cadmium indium tin arsenide CdIn2SnAs4 [I-42m, #121] by r²SCAN+rVV10 => energy above hull 1 meV/atom, cohesive energy 3.06 eV/atom, states at Fermi level 0.001 per eV per atom, unenhanced Sommerfeld coefficient 0.016 mJ/(mol K²), density 5.63 g/cm³, formation energy with spin-orbit coupling -0.270 eV/atom
BaNbSbO6 [P-31c] by DFT-r2SCAN => isochoric heat capacity (50 K) 38.7 J/(mol K), isochoric heat capacity (100 K) 77.4 J/(mol K), isochoric heat capacity (200 K) 135.9 J/(mol K), isochoric heat capacity (298 K) 171.0 J/(mol K), isochoric heat capacity (600 K) 207.9 J/(mol K), isochoric heat capacity (1000 K) 217.8 J/(mol K)
thallium nickel sulfide TlNi2S2 [I4/mmm, #139] by DFT-r2SCAN => energy above hull 55 meV/atom, cohesive energy 3.85 eV/atom, states at Fermi level 0.66 per eV per atom, unenhanced Sommerfeld coefficient 7.85 mJ/(mol K²), density 6.97 g/cm³, formation energy with spin-orbit coupling -0.365 eV/atom [lab value: Sommerfeld coefficient = 30.55 mJ/(mol K²) (below 6 K, from the heat capacity, on a single crystal)]
Zr-Pd-Au compound Zr6PdAu5 [C2/m, #12] by DFT-r2SCAN => energy above hull 64 meV/atom, cohesive energy 5.16 eV/atom, states at Fermi level 0.69 per eV per atom, unenhanced Sommerfeld coefficient 19.6 mJ/(mol K²), density 11.61 g/cm³, formation energy with spin-orbit coupling -0.581 eV/atom
glassy Ge20Nb9.2Ti2.5O68.2 by r²SCAN+rVV10 (remark: a learned potential made the glass; the cells have voids) => vibrational entropy at 300 K 2.32 k_B per atom, zero-point energy 76.8 meV/atom
Ba2Zn2GeSi [P4mm, #99] by DFT-r2SCAN => energy above hull 55 meV/atom, cohesive energy 3.07 eV/atom, states at Fermi level 0.11 per eV per atom, unenhanced Sommerfeld coefficient 1.56 mJ/(mol K²), density 5.37 g/cm³
Rh-Pt compound RhPt5 [P4/mmm, #123] by PBEsol+DMFT => electronic heat capacity coefficient γ 29.712 mJ/(mol K²)
spinel ZnTi2O4, +2% biaxial strain parallel to (111) by PBEsol+DMFT => electronic heat capacity coefficient γ 27.342 mJ/(mol K²)
Ni-Cu compound NiCu7 [Fm-3m, #225] by PBEsol+DMFT at 600 K with a fixed double counting => magnetic ions' share of the states at the poorer edge of the gap by DMFT, taken as 0 if there is no gap or a wide band sets it 0.00 %, electronic heat capacity coefficient by DMFT 7.12 mJ/(mol K²)
Y2GaAlC [P4/mmm] by DFT-r2SCAN => energy above hull 75 meV/atom, cohesive energy 5.00 eV/atom, states at Fermi level 0.22 per eV per atom, unenhanced Sommerfeld coefficient 2.60 mJ/(mol K²), density 4.94 g/cm³
yttrium molybdenum gallium carbide Y2Mo4Ga3C3 [C2/c, #15] by DFT-r2SCAN => energy above hull 0.0 meV/atom, cohesive energy 5.62 eV/atom, states at Fermi level 0.42 per eV per atom, unenhanced Sommerfeld coefficient 11.8 mJ/(mol K²), density 7.53 g/cm³
Co-Ni-Pt compound Co3Ni2Pt3 [Immm, #71] by DFT-r2SCAN => energy above hull 28 meV/atom, cohesive energy 5.17 eV/atom, states at Fermi level 0.74 per eV per atom, unenhanced Sommerfeld coefficient 13.92 mJ/(mol K²), density 14.36 g/cm³, formation energy with spin-orbit coupling -0.092 eV/atom
zirconium antimonide Zr2Sb [I4/mmm, #139] by r²SCAN, harmonic => ratio of the lowest phonon gap's upper edge to its lower (1 if there is no gap) by r2SCAN 1, zero-point energy by r2SCAN 27.7 meV per atom, vibrational entropy at 298 K by r2SCAN 107.1 J/(mol K)
nickel copper telluride NiCuTe [P4/nmm, #129], (001) facet, 17.3 Å thick film by PBEsol+DMFT => electronic heat capacity coefficient γ 4.941 mJ/(mol K²)
FeNiAl2 [P4/mmm] by PBEsol+DMFT => electronic heat capacity coefficient γ 6.060 mJ/(mol K²)
Mg(NO3)2·2H2O [P2_1/c, #14] by r²SCAN+rVV10 => isochoric heat capacity (50 K) 38 J/(mol K), isochoric heat capacity (100 K) 98 J/(mol K), isochoric heat capacity (200 K) 165 J/(mol K), isochoric heat capacity (298 K) 208 J/(mol K), isochoric heat capacity (600 K) 279 J/(mol K), isochoric heat capacity (1000 K) 318 J/(mol K)